Calculated properties

Crystal  Symmetry  System  Theory  Result  observed
Ru₂Co₃Ga  Cmmm, No. 65  -  DFT-PBEsol  magnetic moment 0.52 μ_B/atom  -
LaAgCdSb₂  P3m1, No. 156  pressurized to 2 GPa  DFT-r2SCAN  softest optical mode frequency at q = 0 (negative if unstable) 45.02 cm⁻¹  -
Li₄AlTcO₆  C2, No. 5  -  DFT-r2SCAN  D(EF) 0.039 per eV per atom  -
Ca₃AlN₃  P2₁/c, No. 14  Mg-for-Al substitution (Mg_Al)  DFT-HSE06  (−1/0) charge transition level above the VBM 0.62 eV; (−1/0) charge transition level below the CBM 3.02 eV  -
CuHg₂GaS₄  I-4, No. 82  Si-for-Ga substitution (Si_Ga)  DFT-HSE06  (0/+1) charge transition level above the VBM 0.98 eV; (0/+1) charge transition level below the CBM 0.00 eV  -
MgSiP₂ (magnesium silicon phosphide)  Pna2₁, No. 33  -  DFT-HSE06  V/N 20.9 Å³/atom  MgSiP2 (I-42d): volume 20.65 Å³/atom (diffraction)
Zr contact on CdS(0001)  -  -  DFT-r2SCAN  interfacial energy γ -1.98 J/m²  -
Na₂CaGeCl₆  R3, No. 146  -  r2SCAN+rVV10 shifted to the HSE06 gap  static refractive index n(0) 1.81; electronic part of the relative permittivity (εel) 3.29; real refractive index (589 nm) 1.86; Δn(λ → ∞) 0.005; birefringence at a wavelength of 589 nm 0.005; Abbe coefficient 24  -
YZrGa  I4/mmm, No. 139  -  DFT-r2SCAN  Curie temperature 40 K; mean-field ordering temperature 49 K; asymptotic Curie temperature 27 K; energy width of the spin-wave spectrum 209 meV  -
VO₂ (vanadium dioxide)  C2/m, No. 12  (110) surface, on: cation  r2SCAN+U  adsorption energy E_ads of H₂O on a surface metal or metalloid cation -0.86 eV; adsorption energy E_ads of NH₃ on a surface metal or metalloid cation -1.08 eV; H₂O adsorption energy minus NH₃ adsorption energy on a metal/metalloid cation 0.22 eV  -
CeHBrCl  P6₃mc, No. 186  -  r2SCAN+rVV10  maximum sphere-projected spin moment 0.93 μB; mean spin-splitting energy over the uppermost 1 eV of the occupied bands 0.000 eV; splitting between spin-up and spin-down bands averaged over the bottom 1 eV of empty states 0.00 eV  -
SnSbAs₂  Cm, No. 8  -  r2SCAN+rVV10  interband imaginary permittivity ε″ at 0.5 eV 68; interband imaginary permittivity ε″ at 0.75 eV 19; interband imaginary permittivity ε″ at 1 eV 9.1; interband imaginary permittivity ε″ at 1.25 eV 16; interband imaginary permittivity ε″ at 1.5 eV 40; interband imaginary permittivity ε″ at 2 eV 34  -
Y₂Cu₂MgS₅  Cmcm, No. 63  -  r2SCAN+rVV10  magnetic moment 0.00 μ_B/atom  -
In₂MoO₅  Pnma, No. 62  -  r2SCAN+U  maximum local magnetic moment 0.97 μB; μ_0M_s 0.00 T; ferromagnetic stabilization energy relative to the lowest competing magnetic order -78 meV per magnetic atom  -
Al4SbAs3  P-43m  -  r2SCAN+rVV10 and r2SCAN  wavenumber ν̃ of the most intense IR line 347 cm⁻¹; integrated molar absorption coefficient of the strongest IR band 2408 km/mol; infrared intensity sum 2566 km/mol; highest polar longitudinal optical phonon frequency 381 cm⁻¹  -
Ag₂NiMnO₄  P2/m, No. 10  -  r2SCAN+U  C46 -0.3 GPa  -